Measured properties

[experimental] CoH7C3NO7 (P212121, 76 atoms per cell, 293 K, diffraction): unit cell volume = 775.9 Å³, or 10.21 Å³ per atom
[experimental] CrTe (B8_1, P63/mmc, Z = 2): unit cell volume = 86.69 Å³, or 21.67 Å³ per atom
[experimental] ScPdSi (orthorhombic TiNiSi type, Pnma, 12 atoms per cell, 300 K, powder X-ray diffraction): unit cell volume = 197.9 Å³, or 16.49 Å³ per atom
[experimental] Er (hexagonal close-packed, P63/mmc, 2 atoms per cell): unit cell volume = 61.37 Å³, or 30.69 Å³ per atom
[experimental] Ca2Co12P7 (P-6, 21 atoms per cell, X-ray diffraction): unit cell volume = 255.6 Å³, or 12.17 Å³ per atom
[experimental] SmCrO3 (Pnma, 20 atoms per cell, powder, X-ray diffraction): unit cell volume = 224.1 Å³, or 11.20 Å³ per atom
[experimental] SmO (rock salt, Fm-3m, 8 atoms per cell, powder): unit cell volume = 120.7 Å³, or 15.08 Å³ per atom
[experimental] Cu2H4C4SI2N2 (P-1, Z = 2, 100 K, diffraction): unit cell volume = 449.2 Å³, or 14.97 Å³ per atom
[experimental] Na3SbS3 (P213, Z = 4, 295 K, powder X-ray diffraction): unit cell volume = 659.1 Å³, or 23.54 Å³ per atom
[experimental] VAgO3 (C2/c, 40 atoms per cell, diffraction): unit cell volume = 563.3 Å³, or 14.08 Å³ per atom
[experimental] Ba2LiNpO6 (cubic ordered perovskite, Fm-3m, 40 atoms per cell): unit cell volume = 585.7 Å³, or 14.64 Å³ per atom
[experimental] C4H9O2N3 (Pna21, 72 atoms per cell, 290 K, diffraction): unit cell volume = 608.9 Å³, or 8.46 Å³ per atom